CuI (C2/m, monoclinic)
functional: r²SCAN+rVV10
average volume per atom: 27.5 A^3/atom
measured: CuI (F-43m): volume = 29.08 Å³/atom (diffraction)

AlS (Pnnm, orthorhombic)
functional: r2SCAN
average volume per atom: 23.1 A^3/atom

Ba₂Ca₄Se₅S (C2, monoclinic)
functional: SOGGA
average volume per atom: 28.0 A^3/atom

Ba₂Cu₃F₁₀ (C2/m, monoclinic)
functional: r2SCAN
average volume per atom: 13.6 A^3/atom

In₄GaN₅ (I4/m, tetragonal)
functional: PBEsol
average volume per atom: 12.0 A^3/atom

Rb3Na2LiI6 (C2/m)
functional: r²SCAN+rVV10
average volume per atom: 38.9 A^3/atom

AlB2-type MgB2 (P6/mmm)
functional: r2SCAN
average volume per atom: 9.6 A^3/atom
measured: volume = 9.68 Å³/atom (diffraction)

HfSi (Cmcm, orthorhombic)
functional: PET-MAD-S 1.6 (machine-learned potential)
average volume per atom: 16.9 A^3/atom
measured: HfSi (Pnma): volume = 16.97 Å³/atom (diffraction)

EuZnB₅O₁₀ (P2₁/c, monoclinic)
functional: r2SCAN
average volume per atom: 9.1 A^3/atom
measured: volume = 9.04 Å³/atom (293 K, diffraction)

Ca2AlBiO6 (I4/m)
functional: HSE06
average volume per atom: 11.7 A^3/atom

Pd, -0.8% (110) biaxial strain
functional: HSE06
average volume per atom: 14.8 A^3/atom
measured: unstrained Pd (Fm-3m): volume = 14.71 Å³/atom (diffraction)

ZnAl₂O₄ spinel (Fd3̄m, cubic), -1.5% (001) biaxial strain
functional: PBEsol
average volume per atom: 9.3 A^3/atom
measured: unstrained ZnAl2O4 (Fd-3m): volume = 9.46 Å³/atom (diffraction)

ZnPbSb₂ (I4̄2d, tetragonal)
functional: r²SCAN+rVV10
average volume per atom: 32.4 A^3/atom

AgAu2Cu2 (C2/m)
functional: EAM (force field)
remark: doubtful: it relaxed to a cell whose proportions differ from the given one's by over 8%
average volume per atom: 15.1 A^3/atom

Y₂Rh₃Sn₅ (Cmc2₁, orthorhombic)
functional: r2SCAN
average volume per atom: 21.0 A^3/atom
measured: volume = 20.57 Å³/atom (diffraction)

scheelite-type YAsO4 (I41/a)
functional: r2SCAN
average volume per atom: 11.7 A^3/atom
measured: YAsO4 (I41/amd): volume = 12.40 Å³/atom (diffraction)

WH₂ (P6₃mc, hexagonal)
functional: r2SCAN
average volume per atom: 7.0 A^3/atom

Zn5Ga7 (C2/m)
functional: r2SCAN
average volume per atom: 17.3 A^3/atom

AlB2-type CrB₂ (P6/mmm, hexagonal)
functional: PBEsol
average volume per atom: 7.4 A^3/atom
measured: volume = 7.82 Å³/atom (diffraction)

Sr₄CaPd₂ (Ima2, orthorhombic)
functional: r2SCAN
average volume per atom: 38.4 A^3/atom

Bi₂PdO₄ (Pbca, orthorhombic)
functional: r2SCAN
average volume per atom: 15.1 A^3/atom
measured: Bi2PdO4 (I4cm): volume = 15.69 Å³/atom (diffraction)

HfZr₂As₂ (P4/mbm, tetragonal)
functional: r2SCAN
average volume per atom: 19.2 A^3/atom

YHfNi₄Ga₂ (P6̄m2, hexagonal)
functional: PBEsol
average volume per atom: 14.9 A^3/atom

Ge₅Te₄Se (I4/mmm, tetragonal)
functional: r²SCAN+rVV10
average volume per atom: 25.4 A^3/atom

K2BaHgAs2 (Pmc21)
functional: r²SCAN+rVV10
average volume per atom: 31.0 A^3/atom

YScAgIn (F-43m)
functional: TPSS
average volume per atom: 23.1 A^3/atom

Mg2MnWO6 (P21/c), spins ferromagnetic
functional: PBEsol
average volume per atom: 10.4 A^3/atom

YAl (Cmcm, orthorhombic), spin polarisation off
functional: r2SCAN
average volume per atom: 25.6 A^3/atom

RbIrSbO6 (P312)
functional: PBEsol
remark: doubtful
average volume per atom: 16.9 A^3/atom

ScHBrCl (P6₃mc, hexagonal)
functional: r²SCAN+rVV10
average volume per atom: 18.0 A^3/atom

sarcopside-type Co₃(PO₄)₂
functional: r²SCAN+U
average volume per atom: 11.2 A^3/atom
measured: volume = 12.29 Å³/atom (diffraction)

RbCo₂ScBr₈ (C2/m, monoclinic)
functional: r²SCAN+U+rVV10
average volume per atom: 31.6 A^3/atom